r2SCAN gives C40 CrSi$_{2}$ a computed band gap of 0.57 eV. Experimentally, CrSi2 (P6422) has a band gap of 0.35 eV (C40 hexagonal, indirect). DD-RSH-CAM with spin-orbit coupling gives NaAg$_{3}$S$_{2}$ in Fd$\bar{3}$m, #227 a computed DD-RSH-CAM direct–fundamental gap difference E$_{g}$,dir − E$_{g}$ of 0.00 eV. r2SCAN gives NaLi5As2 in P4/nmm a formation energy per atom of -0.74 eV atom⁻¹. WC gives LaAl$_{2}$ in Fd$\bar{3}$m, #227 (at the lattice parameters of CaAl$_{2}$) a density of electronic states g(E) within roughly 0.2 eV on either side of the Fermi level of 0.621 states/eV per atom. r2SCAN+rVV10 gives Cd$_{2}$Zn$_{2}$TlAs$_{3}$ in P6$_{3}$/mmc, #194 a formation energy per atom of -0.15 eV atom⁻¹. r2SCAN predicts that RbFe(CO$_{3}$)$_{2}$ in R$\bar{3}$m, #166 has a formation energy per atom of -1.64 eV atom⁻¹. PET-OMat-S (machine-learned potential) gives TaNbN in P3m1 a formation energy per atom of -0.82 eV atom⁻¹. PBEsol gives CdAs$_{2}$O$_{6}$ in P$\bar{3}$1m, #162 (pressure: 1.5 GPa) a frequency of the lowest Γ-point optical mode (negative values denote imaginary frequencies) of 131.4 cm⁻¹, an average lattice thermal conductivity at room temperature of 10.81 W/m·K, a phonon thermal conductivity κ$_{ph}$ in the plane normal to c at room temperature of 13.13 W/m·K, a κ$_{ph}$ ∥ c at room temperature of 6.167 W/m·K and an average κ$_{L}$ at room temperature (isotopically pure) of 10.96 W/m·K. LDA gives PbAs2S4 in Pnma (at 2 GPa) a hole effective mass m$_{h}$* harmonically averaged over directions of 0.692 m₀. r2SCAN predicts that ZrVH$_{4}$ in P4/mmm, #123 has a crystal density of 5.12 g cm⁻³, an energy relative to competing phases of 19 meV/atom, an E$_{coh}$ of 3.72 eV atom⁻¹ and an electronic DOS g(E$_{F}$) of 0.20 per eV per atom. HSE06 gives Cu2O in Pn-3m a formation energy per atom of -0.49 eV atom⁻¹. Experiment gives it a formation enthalpy of -168.6 kJ/mol (cuprite, 298 K). r2SCAN predicts that V$_{4}$AlGeC$_{2}$ in P$\bar{6}$m2, #187 has a crystal density of 5.77 g cm⁻³, an energy relative to competing phases of 4 meV/atom, an E$_{coh}$ of 5.73 eV atom⁻¹ and an electronic DOS g(E$_{F}$) of 0.42 per eV per atom. r2SCAN gives Sn$_{5}$Si$_{3}$ in P$\bar{4}$3m, #215 an isotropic shear modulus μ (Hill approximation) of 36.17 GPa, a VRH Young's modulus of 89.53 GPa, a maximum zone-centre vibrational frequency of the computational cell of 333.0 cm⁻¹ and a mixing enthalpy (reference states: Si and Sn, both in space group Fd$\bar{3}$m) of 142.0 meV/atom. r2SCAN+D4 gives (HNO$_{3}$)$_{2}$(Cl$_{2}$) in P$\bar{1}$, #2 an energy relative to competing phases of 33 meV/atom. r2SCAN predicts that CsSrI$_{3}$ in Cmcm, #63 has a modulus of elasticity in shear of 6 GPa and an elastic modulus (E) of 16 GPa. r2SCAN+rVV10 gives Mn$_{2}$NiSb in P4/nmm, #129 a crystal density of 8.26 g cm⁻³, an energy relative to competing phases of 144 meV/atom, an E$_{coh}$ of 3.80 eV atom⁻¹ and an electronic DOS g(E$_{F}$) of 0.52 per eV per atom. HSE06 gives Pb2CdF6 in P-62m a computed band gap of 4.08 eV. PBEsol predicts that half-Heusler LiMgAs (pressure: 10 GPa) (remark: doubtful) has an average lattice thermal conductivity at room temperature of 28.96 W/m·K and an average κ$_{L}$ at room temperature (isotopically pure) of 29.38 W/m·K. LDA predicts that TiSiC$_{2}$ in P3m1, #156 (uniaxial [0001] strain of +2%) has a hole effective mass m$_{h}$* harmonically averaged over directions of 0.319 m₀, an energy relative to the unstrained structure of 1.482 meV/atom and a uniaxial stress σ (positive in tension) of 2.330 GPa. PBEsol predicts that W$_{2}$CSi in P$\bar{6}$m2, #187 has a room-temperature resistivity of 18.2 micro-ohm cm. a learned potential, on a structure that the potential relaxed and DFT didn't predicts that Y$_{2}$TcH$_{6}$ in Fm$\bar{3}$m, #225 has a volume after relaxation with a machine-learning interatomic potential instead of DFT of 9.74 Å³/atom, a ΔE$_{f}$ with both energy and relaxation from an ML potential instead of DFT of -0.568 eV atom⁻¹ and a MLIP energy above competing phases (MLIP-relaxed structure, no DFT relaxation) of 40 meV/atom. r2SCAN+rVV10 gives BaZr2Se4 in P21/m a magnetization M of 0.00 μ_B/atom. SCAN gives NiO in R$\bar{3}$m, #166 a computed maximum bandgap in the neighbourhood of the Fermi energy of 2.586 eV and a computed HOMO-LUMO energy gap ΔE$_{HL}$ of 2.586 eV. When it is measured, the band gap is 4.0 eV (powder, O K-edge x-ray emission and absorption). r2SCAN+U+rVV10 predicts that NaTiCl3 in Fddd has a maximal altermagnetic spin-splitting energy of 0.11 eV, a mean altermagnetic band splitting of 0.026 eV and an altermagnetic (AM) stabilisation energy ΔE = min(E$_{non}$-AM) − min(E$_{AM}$) of 0.0 meV per magnetic atom.